Calculations on HfMo3N4 in P-6m2 with DFT-PBEsol yield an electrical resistivity at 300 K of 64.0 μΩ cm.
Calculations on B2 HoZn with DFT (r2SCAN) yield an electrical resistivity at 300 K of 45.2 μΩ cm.
Calculations on YNi2P2 in I4/mmm with DFT (r2SCAN) yield an electrical resistivity at 300 K of 17.5 μΩ cm.
With DFT-PBEsol, we obtain for fcc Al (-2% [001] uniaxial strain) an electrical resistivity at 300 K of 2.3 μΩ cm. In experiments on unstrained Al (fcc, Fm-3m), the resistivity is 2.65 μΩ cm (300 K).
Calculations on rock-salt HfN in Fm-3m with DFT-PBEsol (remark: doubtful) yield an electrical resistivity at 300 K of 11.2 μΩ cm. In the lab, it shows a resistivity of 33 μΩ cm (rock-salt, bulk, approximate).
With DFT-PBEsol, we obtain for AuCu3-type ScIn3 an electrical resistivity at 300 K of 15.1 μΩ cm.
Calculations on hcp Ag (initial structure: hcp) with DFT-PBEsol yield an electrical resistivity at 300 K of 2.0 μΩ cm. Experimentally, Ag (Fm-3m) has a resistivity of 1.6 μΩ cm (300 K).
Calculations on Ti2Mo in P-3m1 (lattice fixed to that of W2Mo) with DFT-PBEsol yield an electrical resistivity at 300 K of 41.2 μΩ cm.
With DFT-PBEsol, we obtain for TaW2 in P-3m1 an electrical resistivity at 300 K of 3.9 μΩ cm.
Calculations on C15 HfW2 in Fd-3m with DFT (r2SCAN) yield an electrical resistivity at 300 K of 10.6 μΩ cm.
Calculations on AlB2-type TiB2 in P6/mmm (at 3 GPa) with DFT-PBEsol yield an electrical resistivity at 300 K of 6.2 μΩ cm. In experiments on TiB2 (P6/mmm) at ambient pressure, the resistivity is 6.6 μΩ cm (single crystal, 298 K).
With DFT-PBEsol, we obtain for AuBe in P213 an electrical resistivity at 300 K of 22.9 μΩ cm.
Calculations on ZrWAl6 in P4/mmm with DFT-PBEsol yield an electrical resistivity at 300 K of 53.4 μΩ cm.
With DFT (r2SCAN), we obtain for Nb3Ru in Fm-3m an electrical resistivity at 300 K of 9.8 μΩ cm.
With DFT (r2SCAN), we obtain for body-centered cubic Na (under an applied pressure of 2 GPa) an electrical resistivity at 300 K of 2.1 μΩ cm. Experimentally, Na (Im-3m) at ambient pressure has a resistivity of 4.3 μΩ cm (273 K).
Calculations on LiCa2Ga in Fm-3m with DFT-PBEsol yield an electrical resistivity at 300 K of 69.7 μΩ cm.
With DFT (r2SCAN), we obtain for LiSr2PdH5 in Pmmm an electrical resistivity at 300 K of 53.8 μΩ cm.
Calculations on B2 YZn ((001) biaxial strain, ε = +2%) with DFT-PBEsol yield an electrical resistivity at 300 K of 65.1 μΩ cm. As measured, unstrained YZn (β' (ordered beta-brass type), Pm-3m) has a resistivity of 30 μΩ cm (single crystal, 298 K, approximate value).
Calculations on CaCo2Si2 in I4/mmm with DFT-PBEsol yield an electrical resistivity at 300 K of 11.7 μΩ cm.
With DFT (r2SCAN), we obtain for LiMg2Ag in Fm-3m an electrical resistivity at 300 K of 4.8 μΩ cm.
Calculations on CuTaW2 in P4mm with DFT-PBEsol yield an electrical resistivity at 300 K of 15.4 μΩ cm.
With DFT (r2SCAN), we obtain for PdAu in P-6m2 an electrical resistivity at 300 K of 5.7 μΩ cm. In the lab, PdAu (alloy, Fm-3m) shows a resistivity of 23.53 μΩ cm (293 K, recommended value from a critical evaluation of measurements).
Calculations on delta-AuSn in P63/mmc (at 6 GPa) with DFT-PBEsol yield an electrical resistivity at 300 K of 10.2 μΩ cm. Experiment gives AuSn (nickel arsenide structure, P63/mmc) at ambient pressure a resistivity of 10 μΩ cm (298 K, approximate).
Calculations on fcc La in Fm-3m with DFT-PBEsol (remark: doubtful) yield an electrical resistivity at 300 K of 91.9 μΩ cm. Experiment gives it a resistivity of 65 μΩ cm (fcc, 273.15 K, ideal resistivity, impurity part subtracted).